{"compound": "MgV4O9", "space_group": "P4/n", "method": "r²SCAN+U", "atomic volume [A^3/atom]": 11.5}
{"compound": "europium nickel nitride EuNi3N3", "space_group": "P4/nmm", "method": "DFT-r2SCAN", "atomic volume [A^3/atom]": 16.6}
{"compound": "half-Heusler TiNiGe", "space_group": "F-43m", "system": "+1.6% uniaxial strain along [111]", "method": "SCAN", "atomic volume [A^3/atom]": 14.7}
{"compound": "rubidium lithium copper fluoride Rb3Li2CuF9", "space_group": "P-3m1", "method": "DFT-r2SCAN", "atomic volume [A^3/atom]": 14.2}
{"compound": "vanadium molybdenum oxide V2MoO7", "space_group": "P21", "method": "r²SCAN+U+rVV10", "atomic volume [A^3/atom]": 10.5}
{"compound": "D022 Al3Ti", "space_group": "I4/mmm", "method": "PET-OMAD-S (machine-learned potential)", "atomic volume [A^3/atom]": 15.6}
{"compound": "scandium niobium germanide Sc2Nb3Ge4", "space_group": "Pnma", "method": "DFT-r2SCAN", "atomic volume [A^3/atom]": 17.6}
{"compound": "Cd2LaNi intermetallic", "space_group": "Cmcm", "system": "under uniaxial strain of +0.75% in the [010] direction", "method": "SevenNet-l3i5 (machine-learned potential)", "atomic volume [A^3/atom]": 22.5}
{"compound": "barium yttrium gold sulfide BaYAuS3", "space_group": "Cmcm", "method": "DFT-r2SCAN", "atomic volume [A^3/atom]": 24.3}
{"compound": "YCu2AlIn intermetallic", "space_group": "I4mm", "system": "at a pressure of 5 GPa", "method": "SevenNet-0 (machine-learned potential)", "atomic volume [A^3/atom]": 17.6}
{"compound": "MoNb2Ru3 intermetallic", "space_group": "P4/mmm", "method": "HSEsol", "atomic volume [A^3/atom]": 14.9}
{"compound": "CdLi2S4Si", "space_group": "I-4", "method": "DFT-r2SCAN", "atomic volume [A^3/atom]": 20.9}
{"compound": "Si", "space_group": "C2/m", "system": "ε_biax = +1.5% in the (001) plane", "experimental value": "unstrained Si (Fd-3m): volume = 20.02 Å³/atom (298 K, diffraction)", "method": "PET-OMAD-S (machine-learned potential)", "atomic volume [A^3/atom]": 21.2}
{"compound": "yttrium platinum germanide YPt3Ge", "space_group": "P4mm", "method": "DFT-r2SCAN", "atomic volume [A^3/atom]": 18.6}
{"compound": "Ag3KS2Se2Zr", "space_group": "Cmm2", "system": "ε_biax = +2% in the (001) plane", "method": "DFT-r2SCAN", "atomic volume [A^3/atom]": 28.6}
{"compound": "CaBi", "space_group": "C2/m", "method": "r²SCAN+rVV10", "atomic volume [A^3/atom]": 31.5}
{"compound": "magnesium thallium phosphide MgTl2P2", "space_group": "P63/mmc", "method": "MS1", "atomic volume [A^3/atom]": 24.1}
{"compound": "Au2SnBi intermetallic", "space_group": "Pm", "method": "DFT-r2SCAN", "atomic volume [A^3/atom]": 23.4}
{"compound": "strontium platinum bismuth antimonide Sr2Pt4BiSb3", "space_group": "P-4m2", "method": "DFT-r2SCAN", "atomic volume [A^3/atom]": 23.9}
{"compound": "C10H18O2", "space_group": "P21", "method": "r²SCAN+rVV10", "atomic volume [A^3/atom]": 7.7}
{"compound": "Mo2Al3", "space_group": "C2/m", "method": "DFT-PBEsol", "atomic volume [A^3/atom]": 14.9}
{"compound": "HfVMn4 intermetallic", "space_group": "R3m", "method": "DFT-r2SCAN", "atomic volume [A^3/atom]": 14.8}
{"compound": "ordered CdSe0.5Te0.5", "space_group": "Pmn21", "method": "DFT (LDA)", "atomic volume [A^3/atom]": 30.4}
{"compound": "cesium molybdenum selenide CsMo6Se7", "space_group": "R-3", "method": "DFT-r2SCAN", "atomic volume [A^3/atom]": 24.6}